PBEsol gives Nb2CSn MAX phase in P63/mmc, No. 194 a volume of 15.6 Å³ per atom.
r²SCAN+U gives Mg4Ni2PtO8 (magnesium nickel platinum oxide) in C2/m, No. 12 a volume of 10.0 Å³ per atom.
r²SCAN+rVV10 gives WSeBr4 in Cc, No. 9 a volume of 30.3 Å³ per atom.
LDA gives NaInSe2 (sodium indium selenide) in I4/mcm, No. 140 a volume of 23.5 Å³ per atom. Experiment gives NaInSe2 (R-3m) a volume of 23.79 Å³/atom (diffraction).
PBE gives Ra2ScPaO6 (radium scandium protactinium oxide) in Fm-3m, No. 225 a volume of 16.4 Å³ per atom.
r2SCAN gives CuV2S4 in Fd-3m a volume of 17.1 Å³ per atom.
PET-OMAD-S (machine-learned potential) predicts that Heusler ScCu2Ga in Fm-3m, No. 225 has a volume of 14.2 Å³ per atom. Experimentally, it has a volume of 14.59 Å³/atom (diffraction).
r2SCAN predicts that gamma-TiCu in P4/nmm has a volume of 14.1 Å³ per atom. Experimentally, it has a volume of 14.22 Å³/atom (diffraction).
PET-OMat-S (machine-learned potential) predicts that Na2O (sodium oxide) in Fm-3m, No. 225 has a volume of 14.5 Å³ per atom. When Na2O (Fm-3m) is measured, the volume is 14.25 Å³/atom (diffraction).
PBEsol gives HfZr3N4 (hafnium zirconium nitride) in Pm-3m, No. 221 a volume of 11.7 Å³ per atom.
r²SCAN+rVV10 gives Tl2SnCl6 (thallium tin chloride) in Fm-3m, No. 225 a volume of 26.7 Å³ per atom. Measurements on it find a volume of 27.53 Å³/atom (diffraction).
r2SCAN predicts that Y2Co3Si5 in C2/c has a volume of 14.6 Å³ per atom.